Simulation summary

Crystal  Space group  experimental value  Method  Vibrational entropy at 298 K by HSE06 [J/(mol K)]  Harmonic heat capacity at 298 K by HSE06 [J/(mol K)]  Ratio of the lowest phonon gap's upper edge to its lower (1 if there is no gap) by HSE06  Highest phonon at Γ without the LO shift by HSE06 [cm⁻¹]  Most imaginary phonon (negative, or 0 if there is none) by HSE06 [cm⁻¹]  Lowest optical phonon at Γ (negative if imaginary) by HSE06 [cm⁻¹]
popovite (Cu5O10As2)  -  -  harmonic phonons in HSE06 (with PBEsol+U's Born charges)  352  316  1.02  870  0  66
MoLu2O6  C2/c, #15  -  harmonic phonons in HSE06 (as a correction to r2SCAN's)  189.9  171.0  1.11  908  0  68
Ba2La2ZnW2O12  R-3  -  harmonic phonons in HSE06 (as a correction to r2SCAN's)  464  380  1.08  858  0  79
V4O7  P-1, #2  standard entropy 211.43 J/(mol K) (298 K)  harmonic phonons in HSE06 (with PBEsol+U's Born charges)  163  199  1.01  828  0  167
AlDyO3 perovskite  -  -  harmonic phonons in HSE06 (as a correction to r2SCAN's)  82.5  90.0  1.17  743  0  100
TiGeO4  Cmmm, #65  -  harmonic phonons in HSE06 (as a correction to r2SCAN's)  87.6  105.6  1  841  0  123
La2W3O12  C2/c  standard entropy 343 J/(mol K), highest zone-centre phonon 950 cm⁻¹ (alpha, modulated scheelite-type, powder, 300 K, Raman scattering)  harmonic phonons in HSE06 (as a correction to r2SCAN's)  382  316  1.03  987  0  41
V4Ni2O9  Cc, #9  -  harmonic phonons in HSE06 (with PBEsol+U's Born charges)  240  279  1.07  831  0  105
ZrAg2TeO6  R-3, #148  -  harmonic phonons in HSE06 (as a correction to r2SCAN's)  239  199  1.03  844  0  73
Rb2Cu2TiS4  P42/mcm  -  harmonic phonons in HSE06 (as a correction to r2SCAN's)  319.5  206.1  1.06  456  0  36
Sr6YAlB6O18  R-3, #148  -  harmonic phonons in HSE06 (as a correction to r2SCAN's)  586  534  1.24  1357  0  85
GaNaSi2O6 clinopyroxene  -  -  harmonic phonons in HSE06 (as a correction to r2SCAN's)  151  165  1.07  1068  0  117
phenacite-type Zn2GeO4  -  standard entropy 145.1 J/(mol K) (298.15 K, third-law entropy from heat capacity measured from 0.5 to 400 K), heat capacity 131.9 J/(mol K) (298.15 K, calorimetry), highest zone-centre phonon 802 cm⁻¹ (micro-Raman)  harmonic phonons in HSE06 (as a correction to r2SCAN's)  144.2  130.9  1.26  808  0  68
Ti2Ba3O7  Fmm2, #42  -  harmonic phonons in HSE06 (as a correction to r2SCAN's)  277  246  1.05  631  0  79
SrAgTeF  P4/nmm  -  harmonic phonons in HSE06 (as a correction to r2SCAN's)  167.6  96.0  1.09  254  0  54